## gupeiite (Fe3Si)
HSEsol results
spin magnetic moment of Fe: 2.88 μ_B
experimental value: ordered moment 1.2 μB (for Fe)

## beta-FeB [Pnma]
r²SCAN results
spin magnetic moment of Fe: 2.20 μ_B
experimental value: ordered moment 1.1 μB (for Fe, 4 K, magnetisation)